VCuK2S4 (Fddd, #70) | PBE | density: 2.59 g/cm³ | energy above competing phases: -22 meV/atom | cohesive energy: 3.90 eV/atom
Ag2HoSi2 (I4/mmm, #139) | PBEsol | density: 8.20 g/cm³ | states at Fermi level: 0.20 per eV per atom
Li2AuSn (F-43m) | derived from the RPA on formation and cohesion (on PBEsol's orbitals) | formation energy per Li atom by the RPA: -1.07 eV
zinc-blende ZnS (F-43m, #216), (001) in-plane biaxial strain of +0.8% | PBEsol | longitudinal speed of sound in a polycrystal: 5.433 km/s | transverse speed of sound in a polycrystal: 2.868 km/s | elastic Debye temperature: 356.0 K [experiment: unstrained ZnS (cubic, F-43m): Debye temperature = 315 K (300 K); unstrained ZnS (sphalerite, F-43m): longitudinal speed of sound = 5.36 km/s, transverse speed of sound = 2.56 km/s (mean value for mineral)]
NbZrC (R3m, #160) | revPBE | density of states within about 0.2 eV of the Fermi level: 0.669 states/eV per atom | mean Fermi velocity: 3.825 10⁵ m/s
hexagonal GaInO3, uniaxial strain ε = -1.5% along [0001] | PBEsol | static dielectric constant: 12.5
CsHgBrCl2 (I4/mcm) | r2SCAN+rVV10 | net magnetic moment: 0.00 μB per atom
LiAlO2 (lithium metaaluminate) (I41/amd, #141) | HSE06 | volume: 7.7 Å³ per atom [experiment: LiAlO2 (P41212): volume = 10.52 Å³/atom (diffraction)]
Lu2TeO6 (P42/mnm) | PBE | density: 7.87 g/cm³ | energy above competing phases: 46 meV/atom | cohesive energy: 5.71 eV/atom
EuRbO2 (R-3m, #166) | PBE | volume: 18.4 Å³ per atom [experiment: volume = 17.98 Å³/atom (diffraction)]
H-phase Ti2CS | PBEsol, quasi-harmonic to first order | mean linear thermal expansion at 300 K by PBEsol: 6.9 10⁻⁶/K | mean linear thermal expansion from 300 to 1000 K by PBEsol: 8.3 10⁻⁶/K | mean Grüneisen parameter at 300 K by PBEsol: 1.49 [experiment: linear thermal expansion coefficient = 9.3 10⁻⁶/K (polycrystal, 298 to 1473 K, dilatometry)]
Pd3FeH (Pm-3m, #221) | r2SCAN | largest atomic moment: 3.67 μB | magnetisation: 0.00 T | size of the spin polarisation at Fermi level: 0.0 % | lead of parallel spins over the best other order: -92 meV per magnetic atom
Cl2O4 (P21/m) | r2SCAN+D4 | volume: 17.6 Å³ per atom
Al3AgPtRh (P4mm, #99) | PBEsol | resistivity times mean free path, ρλ (along c): 22.38 10⁻¹⁶ Ω m²
FeB3 (C2/m, #12), double counting: fixed, kelvin: 600 | PBEsol+DMFT at 600 K with a fixed double counting, paramagnetic | paramagnet's gap by DMFT: 0.0 eV | mass enhancement by DMFT: 1.4 | electronic heat capacity coefficient γ by DMFT, per formula unit: 5.1 mJ/(mol K²) | paramagnet's largest lasting local moment along one axis by DMFT: 0.3 μB | largest instantaneous local moment along one axis by DMFT: 1.68 μB
ordered Mg0.5Zn0.5O (P3m1, #156) | r2SCAN+rVV10 (remark: doubtful: it includes the strain energy of another functional's geometry) | formation energy: -2.27 eV per atom